crystal, symmetry, case, measured, method, cell volume per atom [Å³ per atom]
Cu₆SnO₈, No. 225, 3 GPa, -, DFT-PBEsol, 12.5
Cu₃CoPt₂Ni₂, No. 47, -, -, PET-OMat-S (machine-learned potential), 12.5
Ta₂Te₃, No. 12, -1% biaxial strain parallel to (001), unstrained Ta2Te3 (C2/m): volume = 25.83 Å³/atom (diffraction), r2SCAN+D3(BJ), 25.8
MgZrSe₃, No. 74, -, -, DFT-r2SCAN, 25.8
BaBi₂O₄, No. 63, -, -, DFT-r2SCAN, 17.4
GdYH₂I₄, No. 187, -, -, r2SCAN+rVV10, 26.8
Cd5OS4, I-4m2, -, -, DFT-HSE06, 23.3
Fe₂Ir₃, No. 12, parallel spin alignment, -, DFT (LDA), 12.7
ordered IrAsTe₀.₃₇₅Se₀.₆₂₅, No. 1, -, -, r2SCAN+rVV10, 18.4
Na₂HgBr₂I₂, No. 1, -, -, DFT-HSE06, 41.9
Sr₂PtP₃, No. 69, -, -, DFT-r2SCAN, 22.4
La₂Rh₄PtB₄, No. 69, -, -, DFT-r2SCAN, 14.5
In4P2AsSb, P3m1, -, -, DFT-r2SCAN, 28.7
MnPd₉Sn₂, No. 123, -, -, DFT-r2SCAN, 15.7
ScPtZn₁₁, No. 12, -, -, DFT-r2SCAN, 14.9
Zr₆SiSb₂, No. 189, -, -, DFT-r2SCAN, 21.7